crystal & symmetry & case & theory & remark & result & experimental value \\
\hline
Ta2O5 & Cm & - & r²SCAN & signs depend on the cell's orientation & electro-optical coefficient r33 -1.82 pm/V; electro-optical coefficient r11 -1.69 pm/V; electro-optical coefficient r51 -1.45 pm/V; electro-optical coefficient r62 1.17 pm/V; electro-optical coefficient r13 -0.99 pm/V; electro-optical coefficient r21 -0.92 pm/V & - \\
L12 GeNi$_3$ & - & (111) biaxial strain, ε = -3% & LDA+SOC & - & Fermi-surface average of v$_F$ 1.523 10⁵ m/s & - \\
GeSc & Cmcm, orthorhombic & - & PET-OMat-S (machine-learned potential) & without LO-TO splitting & top zone-centre optical mode 259 cm⁻¹ & - \\
a-Al$_2$O$_3$ & - & selenium incorporated on the oxygen site (Se$_\text{O}$), site-averaged & HSE06 & this method failed its lab check; a learned potential made the glass & transition level ε(2+/1+) measured from the VBM 1.99 eV; transition level ε(2+/1+) measured down from the CBM 3.47 eV; transition level ε(1+/0) measured from the VBM 1.69 eV; transition level ε(1+/0) measured down from the CBM 3.78 eV; transition level ε(2+/0) measured from the VBM 1.84 eV; transition level ε(2+/0) measured down from the CBM 3.62 eV & - \\
Au3Ca on amorphous Al2O3 & - & - & r²SCAN & a learned potential made the glass & work function of the separated electrode 2.780 eV; unrelaxed work of separation 1.638 J/m^2 & - \\
AsV & Cmcm, orthorhombic & - & r²SCAN & - & V 3d PDOS per atom integrated over occupied states 4.0; occupied V 3d band center relative to the Fermi level -2.21 eV; As 4s PDOS per atom integrated over occupied states 1.6; occupied As 4s band center relative to the Fermi level -12.07 eV; As 4p PDOS per atom integrated over occupied states 3.6; occupied As 4p band center relative to the Fermi level -4.44 eV & - \\
Ga$_{0.8125}$Al$_{0.1875}$Sb/InSb$_{0.25}$As$_{0.75}$ heterojunction on a (001) GaSb substrate & - & - & HSE06 with spin–orbit coupling & - & barrier height for electrons going from Ga0.8125Al0.1875Sb to InSb0.25As0.75 -0.966 eV; barrier height for holes going from Ga0.8125Al0.1875Sb to InSb0.25As0.75 0.225 eV; computed bandgap of Ga0.8125Al0.1875Sb 0.800 eV; computed bandgap of InSb0.25As0.75 0.059 eV & - \\
Ga$_2$Rh$_3$Zn & P4/mmm, tetragonal & - & PBEsol & without LO-TO splitting & top zone-centre optical mode 251 cm⁻¹ & - \\
Cu$_2$GeO$_3$ & Cc, monoclinic & - & r²SCAN & - & elastic modulus c$_{11}$ 80.3 GPa; elastic modulus c$_{12}$ 61.2 GPa; elastic modulus c$_{13}$ 73.0 GPa; elastic modulus c$_{22}$ 95.6 GPa; elastic modulus c$_{23}$ 91.5 GPa; elastic modulus c$_{33}$ 174 GPa & - \\
Se$_3$Sr$_2$ & I4$_1$md, tetragonal & at p = 4 GPa & r²SCAN & without LO-TO splitting & top zone-centre optical mode 258 cm⁻¹ & - \\
F$_9$In$_2$Nb$_3$(110) surface & C2/m, monoclinic & outermost layer InF, subsurface F & r²SCAN & - & occupied surface-state level above the bulk VBM 0.12 eV; mean in-plane tensile surface stress 0.0 N/m & - \\
Ga$_3$Pd$_2$Pr & P6/mmm, hexagonal & - & PBEsol & - & bulk elastic modulus 121 GPa & - \\
24R-CSi & - & - & r²SCAN & - & Pugh's ratio B/G 1.12; speed of sound (longitudinal) 12.4 km/s; shear sound velocity 7.93 km/s; average sound speed v$_{avg}$ 8.72 km/s; T$_D$ 1192 K; amorphous limit of the lattice thermal conductivity 3.3 W m⁻¹ K⁻¹ & CSi (3C, F-43m): Debye temperature = 1200 K (300 K); CSi (phase not stated): longitudinal speed of sound = 12099 m/s (ceramic), transverse speed of sound = 7.3 km/s \\
NpO$_8$Sc$_2$Y & Cmmm, orthorhombic & - & r2SCAN shifted to the HSE06 gap & - & long-wavelength refractive index 2.15; optical permittivity ε$_{opt}$ 4.61; RI at 589 nm 2.24; long-wavelength Δn 0.118; optical anisotropy Δn (589 nm) 0.122; energy at which direct absorption first reaches 1 per micrometre 2.74 eV & - \\
Na2Sb4O7 & C2/c & - & r²SCAN & - & average atomic basin volume of sodium from Bader analysis 8.9 Å^3; average atomic basin volume of antimony from Bader analysis 25.7 Å^3; average atomic basin volume of oxygen from Bader analysis 16.2 Å^3 & - \\
AcO$_6$Rb$_3$Sb$_2$ & P$\bar{3}$m1, trigonal & - & r²SCAN & - & Rb 4p PDOS per atom integrated over occupied states 5.9; Rb 4p-band center vs. VBM (occupied states) -9.90 eV; Ac 6d PDOS per atom integrated over occupied states 1.3; Ac 6d-band center vs. VBM (occupied states) -2.48 eV; Ac 5f PDOS per atom integrated over occupied states 0.6; Ac 5f-band center vs. VBM (occupied states) -1.81 eV & - \\
C$_{18}$H$_{28}$Cl$_2$F$_{10}$P$_2$Pd & P$\bar{1}$, triclinic & - & r2SCAN+rVV10 shifted to the HSE06 gap & - & n(589 nm) at 21° from the b axis 1.63; principal index of refraction at λ = 589 nm with vibration direction 34° from c 1.70; index of refraction for 589 nm light polarized perpendicular to the bc-plane 1.72 & - \\
Tm(SeO3)Cl & Pnma & at 600 K & r²SCAN & - & intragranular κ$_{lat}$ along the a axis (grain size 100 nm) 0.61 W m⁻¹ K⁻¹; lattice thermal conductivity along the b axis within a single 100 nm grain 1.7 W m⁻¹ K⁻¹; lattice thermal conductivity along the c axis within a single 100 nm grain 1.1 W m⁻¹ K⁻¹ & - \\
GdH$_8$Mg$_2$Mn & P$\bar{3}$m1, trigonal & - & r²SCAN & - & on-site magnetic moment m_Gd 6.89 μ_B & - \\
ZnRh2Se4 & Fd-3m & Rh vacancy & HSE06 & - & transition level ε(1-/2-) measured from the VBM 0.93 eV; transition level ε(1-/2-) measured down from the CBM 0.40 eV; transition level ε(2-/3-) measured from the VBM 1.24 eV; transition level ε(2-/3-) measured down from the CBM 0.09 eV & - \\
2H-WSe2 & P63/mmc & - & r2SCAN+D3(BJ) & - & lowest q = 0 optical phonon frequency ν$_{opt}$ (minus sign if imaginary) 22.63 cm⁻¹; orientation-averaged phonon thermal conductivity at 300 K 39.96 W m⁻¹ K⁻¹; κ$_L$ perpendicular to c at 300 K 58.36 W m⁻¹ K⁻¹; c-axis lattice thermal conductivity at 300 K 3.167 W m⁻¹ K⁻¹; isotopically pure lattice thermal conductivity κ$_{pure}$ at 300 K, averaged over x, y and z 43.05 W m⁻¹ K⁻¹ & thermal conductivity = 2.45 W/(m K) (along c, 295 K, time-domain thermoreflectance), thermal conductivity = 40 W/(m K) (in the basal plane, 295 K, time-domain thermoreflectance), thermal conductivity = 2 W/(m K) (along c, bulk) \\
B$_2$BaS$_6$Si & P1, triclinic & - & HLE17 & - & m$_e$* 0.81 m0 & - \\
Hf$_4$LaSe$_8$ & R$\bar{3}$m, rhombohedral & - & r2SCAN+rVV10 & - & G 33.9 GPa; Young's modulus of elasticity 84.0 GPa; Poisson coefficient 0.24; mass per unit volume 7.27 g/cc; bulk modulus (K) 51.6 GPa; universal elastic anisotropy (A$_U$) 1.2 & - \\
Ni$_3$RhSe$_8$ & P$\bar{3}$m1, trigonal & two-dimensional crystal, number of layers: 2 & r2SCAN+rVV10 & - & cleaving energy 0.60 J/m^2 & - \\